Computed values

r2SCAN+rVV10 predicts that perovskite KTaO3 has a ρ of 7.05 g/cm³, an energy relative to competing phases of -96 meV atom⁻¹ and a cohesive energy per atom of 6.55 eV per atom. Experimentally, it has a density of 7.013 g/cm³ (perovskite type, X-ray cell volume). DFT (r2SCAN) predicts that LuThP2 in P4/mmm has a r2SCAN square-wire resistivity ρ (w = 8 nm, T = 300 K) of 27.9 micro-ohm cm. hybrid DFT (HSE06) predicts that AgLuTe2 in R-3m has a net magnetization of 0.0 μB per atom. DFT-PBEsol gives a Ga-for-Si substitution (site 3 of 11) in GeSi11 in Cm (1 in 33) a calculated gap between the highest occupied and lowest unoccupied levels of 0.000 eV. DFT (r2SCAN) predicts that FeGeS in P21/c has a net magnetization of 0.0 μB per atom. DFT (LDA) predicts that HfPdPb in F-43m has a formation energy per atom of -0.5 eV per atom. PET-OMat-S (machine-learned potential) gives a neutral missing La atom in LaNi2Si in R-3m (32-atom cell, from the pure elements) a formation energy of 3.3 eV. DFT (r2SCAN) predicts that NiRh2O4 in Imma has a formation energy per atom of -0.9 eV per atom. DFT-PBE gives fluorite-type LaH2 in Fm-3m (+3% biaxial strain in the (001) plane, other dimensions held) a lowest q = 0 optical phonon frequency ν_opt (minus sign if imaginary) of 724.6 1/cm. DFT (r2SCAN) gives Rb2GeF6 in P63mc a cell volume per atom of 16 Å³ per atom. Measurements on it find a volume of 16.35 Å³/atom (diffraction). DFT (LDA) predicts that rock-salt BaSe in Fm-3m has a calculated band-gap energy of 1.7 eV. In experiments on it, the band gap is 3.42 eV (NaCl type, single crystal, 2 K, indirect, X conduction band to Gamma valence band). DFT-PBE gives Al7P4As3 in R3m (R3m order with 29% unlike pairs) a calculated band-gap energy of 1.3 eV. DFT-PBE gives the (0001) face of BaCuSb in P63/mmc a surface energy γ of 0.7 J/m2. DFT (r2SCAN) gives MgRh6P4 in P-6m2 a ρ of 8.42 g/cm³, an energy relative to competing phases of 32 meV atom⁻¹, a cohesive energy per atom of 5.16 eV per atom and a total DOS at the Fermi energy of 0.40 per eV per atom. r2SCANh predicts that CaMn2Sb2 in P42mc has a calculated band-gap energy of 1.1 eV. r2SCAN+U gives FeAsO4 in P21/c a ρ of 3.60 g/cm³ and an energy relative to competing phases of 27 meV atom⁻¹. In the lab, FeAsO4 (monoclinic, P21/c) shows a density of 4.32 g/cm³ (single crystal, specific gravity).